DFT results

Crystal, Space group, Case, Functional, Remark, Result, experimental value
orthorhombic InAl2N3, Cmc21, -, r2SCAN, -, formation energy -1.08 eV per atom, -
CaPdF6(01-12) [R-3]/YPO4(110) [I41/amd] junction, -, -, r2SCAN+rVV10, -, work of interfacial separation 0.68 J/m^2; shortest distance across the interface 2.36 angstrom; interfacial dipole shift -0.59 eV, -
tetragonal Mg4Pt3Au, P4/mmm, -, r2SCAN, -, ratio of absorption cross-section to particle volume for a small sphere suspended in water at wavelengths of 400 to 700 nm 18 μm²/μm³; ratio of absorption cross-section to particle volume for a small sphere suspended in water at wavelengths of 700 to 1350 nm 3.5 μm²/μm³, -
monoclinic TlCuRhCl6, C2, -, r2SCAN+U+rVV10, -, ⟨μ_spin(Cu)⟩ including induced moments 1 μB, -
orthorhombic Ag2ZnGa3, Pmm2, -, r2SCAN, -, calculated energy band gap 0.00 eV, -
ilmenite-type ZnGeO3, R-3, -, r2SCAN, -, dimensionless Fröhlich coupling strength for electrons 1.28; E_b (electron polaron) 93 meV; polaronic electron mass 0.33 m_e; ⟨ħω_LO⟩ 71 meV, -
Sc11Ir4Al9, Cmmm, -, r2SCAN, -, N(E_F) 0.44 per eV per atom, -
trigonal Mg2Pd3Sn (11-20), P-3m1, "top layer Mg2Pd3Sn, then Mg2Pd3Sn", r2SCAN, -, tensile surface stress τ averaged over in-plane directions 1.9 N/m, -
tetragonal YZnAsO, P4/nmm, As_O, DD-RSH-CAM, further charges may be stable, (+2/+1) charge transition level above the VBM 0.30 eV; (+2/+1) charge transition level below the CBM 1.56 eV; (+1/0) charge transition level above the VBM 0.90 eV; (+1/0) charge transition level below the CBM 0.96 eV; (0/-1) charge transition level above the VBM 1.39 eV; (0/-1) charge transition level below the CBM 0.47 eV, -
HfZr4Zn5, P4/mmm, +0.8% uniaxial strain along [100], r2SCAN, -, mean atomic volume 18.2 Å³ per atom, -
orthorhombic C6H4IN3, Cmce, -, r2SCAN+rVV10, -, mean atomic volume 12.7 Å³ per atom, "volume 13.14 Å³/atom (120 K, diffraction)"
Ca3SeO6, R-3, -, r2SCAN, without LO-TO splitting, top zone-centre optical mode 701 1/cm, -
trigonal BaCaAg2Bi2, P-3m1, -, r2SCAN+rVV10, -, Ag–Bi nearest-neighbor distance 2.86 angstrom; Ca–Ag nearest-neighbor distance 3.23 angstrom; Ba–Bi nearest-neighbor distance 3.60 angstrom, -
CuGaCl4, P-42c, electrons, r2SCAN + SOC, -, max. power factor/τ (T = 300 K) 2.8 ×10¹⁰ W/(m K² s); max. power factor/τ (T = 600 K) 7.6 ×10¹⁰ W/(m K² s); max. power factor/τ (T = 900 K) 13 ×10¹⁰ W/(m K² s), -
InSe(0001) [P63/mmc] grown on ZrO2(101) [P42/nmc], -, -, r2SCAN+rVV10 with HSE06 band edges, -, barrier height for holes going from the film to the substrate 2.52 eV; barrier height for electrons going from the substrate to the film -2.05 eV, -
Ca4Bi2O, I4/mmm, electrons, r2SCAN + SOC, "The undoped crystal's own electrons and holes change the coefficient by 10 μV/K or more up to 10¹⁸ per cm³ at 900 K, and the second set's often at heavier doping and lower temperature too. Those values hang on the gap, and on giving electrons and holes the same relaxation time. r2SCAN usually makes a gap too narrow. HSE06 gives these bands a gap of 0.87 eV", absolute Seebeck coefficient S(T = 900 K) at doping level N = 1e+18 cm⁻³ -323 uV/K; absolute Seebeck coefficient S(T = 900 K) at doping level N = 1e+19 cm⁻³ -316 uV/K; absolute Seebeck coefficient S(T = 900 K) at doping level N = 1e+20 cm⁻³ -157 uV/K, -
CaFeRuGe2, I-4m2, -, r2SCAN + SOC, -, orbital moment μ_L of Fe for spins parallel to the c axis 0.056 μB; orbital moment of Ru for a-axis magnetisation 0.011 μB, -
triclinic C6H7ClN2O2, P-1, -, r2SCAN+rVV10, -, n-type DOS effective mass 4.0 m_e; conduction-band effective DOS at 300 K 2e+20 cm^-3; energy separation between the two lowest conduction bands 0.27 eV; hole effective mass m_p* 4.1 m_e; hole density-of-states effective mass 6.8 m_e; N_v at 300 K 4.4e+20 cm^-3, -
InCrO3, R-3, at 300 K, r2SCAN+U, -, cubic anharmonic force as a percentage of the harmonic force at classical thermal displacements 14; 4ph percentage of the scattering rate of heat-carrying modes 4; Wigner coherence term as a percentage of total κ_L 1, -
BeCdZnS3, Cm, -, r2SCAN, -, calculated energy band gap 2.69 eV, -
P63/mmc GaSe(0001) on I4/mmm Tb2O2Te(101), -, -, r2SCAN+rVV10 with HSE06 band edges, 4f levels left out, barrier height for holes going from the film to the substrate -1.62 eV; barrier height for electrons going from the substrate to the film -1.59 eV, -
orthorhombic CaZn3O4, Amm2, conduction electrons, r2SCAN + SOC, -, absolute Seebeck coefficient S(T = 300 K) at doping level N = 1e+18 cm⁻³ -320 uV/K; absolute Seebeck coefficient S(T = 300 K) at doping level N = 1e+19 cm⁻³ -141 uV/K; absolute Seebeck coefficient S(T = 300 K) at doping level N = 1e+20 cm⁻³ -39 uV/K, -
orthorhombic Y2CuScTe5, Cmc21, -, r2SCAN+rVV10, -, E_above_hull 45 meV atom⁻¹; cohesive energy 4.59 eV per atom; volumetric mass density 6.33 g/cc; DFT+SOC formation energy -1.294 eV per atom, -
monoclinic Ba2Sr8In, C2/m, -, r2SCAN, -, volumetric mass density 3.11 g/cc, -
trigonal Ag3AlGa2S6, P31c, -, LDA, doubtful: it includes the strain energy of another functional's geometry, configurational energy relative to the ordered P31m structure containing 67% unlike pairs -0.250 meV atom⁻¹, -
orthorhombic GaCrSe3, Pnma, -, r2SCAN, -, EFG V_zz (Ga) -1.61 ×10²¹ V/m²; asymmetry parameter of the electric field gradient at Ga 0.64; magnitude of C_Q(Ga) 6.65 MHz; max. NQR freq. (Ga) 3.54 MHz; EFG V_zz (Cr) 1.00 ×10²¹ V/m²; asymmetry parameter of the electric field gradient at Cr 0.55, -
hexagonal BaIrGa2, P63/mmc, -, r2SCAN, -, bulk modulus K 75 GPa, -
LaAgGa6, P4/mmm, -, r2SCAN, -, formation energy -0.38 eV per atom, -
NbB3, R-3m, -, r2SCAN+SOC, -, mean atomic volume 9.9 Å³ per atom, -
orthorhombic Zr2TiNb6, Fmmm, at 6 GPa, HSE06, -, calculated energy band gap 0.00 eV, -
monoclinic Ca3Ag2Sn4, C2/m, -, r2SCAN, -, avg. Bader charge (Ca) 1.39 e; avg. Bader charge (Ag) -0.52 e; avg. Bader charge (Sn) -0.78 e, -
triclinic Nd2MoO4(SeO3)2, P-1, -, r2SCAN, -, Nd RMS displacement per axis at 0 K 0.033 angstrom; Mo RMS displacement per axis at 0 K 0.036 angstrom; Se RMS displacement per axis at 0 K 0.037 angstrom; O RMS displacement per axis at 0 K 0.062 angstrom, -